Computed values

Calculations on hexagonal Ta2AlC(0001)/monoclinic HfZrO4(001) [ferroelectric hafnia (100)] with r2SCAN+rVV10 (remark: this method failed a lab check: work of separation) yield a work of separation of 2.87 J/m².
With r2SCAN+U, we obtain for Zn3CoFe8O16 (space group P-4m2) (at 600 K) a lattice thermal conductivity of 8.9 W/(m K), an isotopically pure lattice thermal conductivity of 8.9 W/(m K), a lattice thermal conductivity in 100 nm grains of 5.1 W/(m K), a lattice thermal diffusivity of 2.5 mm²/s, an isochoric heat capacity of 3.59 MJ/(m³ K) and a heat capacity weighted anharmonic linewidth percent of frequency of 4.3.
With r2SCAN+rVV10, we obtain for orthorhombic CuK2P (space group Cmcm, no. 63) a field gradient Vzz (K) of -1.33 ×10²¹ V/m², a field gradient's asymmetry (K) of 0.18, a quadrupole coupling size (K) of 1.93 MHz, a highest NQR line (K) of 0.971 MHz, a field gradient Vzz (Cu) of -10.1 ×10²¹ V/m² and a field gradient's asymmetry (Cu) of 0.04.
Calculations on Pd2AgBi2 (space group Immm) with r2SCAN meta-GGA yield a field gradient Vzz (Bi) of -11.3 ×10²¹ V/m², a field gradient's asymmetry (Bi) of 0.78, a quadrupole coupling size (Bi) of 115 MHz and a highest NQR line (Bi) of 18.2 MHz.
Calculations on NaCl-type tin arsenide with r2SCAN meta-GGA yield a unscreened plasma energy of free electrons of 8.79 eV, a lowest plasmon of 16.07 eV, an interband onset of 1.07 eV, a plasmonic quality −ε1/ε2 at 633 nm of 0.36, a sunlight absorbed by an opaque piece of 25 % and a daylight through a 10 nm film of 9 %.
Calculations on ZnSnP14 (space group Pnma) (+1.5% uniaxial strain along [010]) with r2SCAN0 yield a calculated smallest direct gap of 2.759 eV. As measured, unstrained ZnSnP14 (Pnma) has a band gap of 1.6 eV.
With r2SCAN meta-GGA, we obtain for orthorhombic F6OSn4 (space group P212121, no. 19) a shear modulus of 9.9 GPa, a Young's modulus of 23.8 GPa, a Poisson ratio of 0.20, a density of 4.67 g/cm³, a hydrostatic bulk modulus of 13.0 GPa and a universal anisotropy index of 0.65.
Calculations on hexagonal CsC8 (cesium graphite) (space group P6/mmm, no. 191) with r2SCAN meta-GGA yield a field gradient Vzz (Cs) of -16.5 ×10²¹ V/m², a field gradient's asymmetry (Cs) of 0.00, a quadrupole coupling size (Cs) of 1.36 MHz and a highest NQR line (Cs) of 0.292 MHz.
With r2SCAN+U, we obtain for KLiPuCl6 (space group P-31c) an energy above hull of 0.0 meV/atom and a density of 3.10 g/cm³.
Calculations on trigonal F6Rb2Se (space group P-3m1, no. 164) with r2SCAN meta-GGA yield an energy above hull of 0.0 meV/atom, a cohesive energy of 3.43 eV/atom and a density of 4.06 g/cm³.
Calculations on a neutral Ca monovacancy (next to 8 Ca and 6 In) in rhombohedral Ca4In3 (space group R-3, no. 148) (cell size N_atoms = 28) with r2SCAN+SOC yield a density of states within about 0.4 eV of the Fermi level of 0.522 states/eV per atom.
With DFT (PBEsol), we obtain for neutral Sn on the Ga site (4-fold site) in tetragonal Cu4Ga3La2Sn (space group P-4m2, no. 115) (30-atom supercell, elemental reference states) a formation energy of 0.0 eV.